Simulation summary

- ordered Hf0.25Zr0.75(11-20) (P-6m2), 7.9 Å film: RPBE WF 2.97 eV
- KInZr2O6 (R-3): r2SCAN+rVV10 density ρ 4.17 g/cm³, decomposition energy (negative if stable) 154 meV atom⁻¹, E_coh 6.14 eV per atom
- antifluorite Li2O, +0.75% shear strain between [001] and [110]: PET-OMat-S (machine-learned potential) E_strain 0.078 meV atom⁻¹, shear stress 0.425 GPa
- LiMnO3 (C2/m): r2SCAN+U E_f -1.70 eV per atom
- Li2CoBeP2 (P-4m2): r2SCAN density ρ 3.12 g/cm³, E_coh 3.65 eV per atom, density of states at the Fermi energy 0.409 per eV per atom
- ordered Se3Br1.5Cl0.5 (P1): HSE06 calculated direct gap Eg^dir 1.68 eV
- B1 MgO, +1% biaxial strain in the (110) plane: PBEsol E_strain 2.002 meV atom⁻¹, average in-plane stress (tensile positive) 3.698 GPa
- LiNb2Ir2Ga2 (P-4m2): r2SCAN net magnetization 0.00 μ_B/atom
- CsCl-type InRh: LDA cell volume per atom 15.9 Å^3/atom; vs experiment: volume 16.32 Å³/atom (diffraction)
- diamond (C), +1.6% biaxial strain in the (001) plane: RPBE E_strain 9.392 meV atom⁻¹, average in-plane stress (tensile positive) 16.91 GPa
- Tb2O2Te (I4/mmm): PBE (remark: 4f levels left out) calculated band-gap energy 1.17 eV
- Bi13O20 (R3): HSE06 calculated band-gap energy 2.38 eV
- CsAu (Pm-3m): WC effective mass of electrons 0.20 m₀
- MgFeCrO4 (Imma): r2SCAN+U net magnetization 0.29 μ_B/atom
- InAl4P3As2 (Imm2), (100) surface, 6.0 Å film: LDA surface ionization potential 5.42 eV
- RuAl (P-6m2), on the lattice of RuCu: PET-MAD-S 1.6 (machine-learned potential) lowest optical-branch frequency at the BZ center (negative for an imaginary mode) 189.7 cm^-1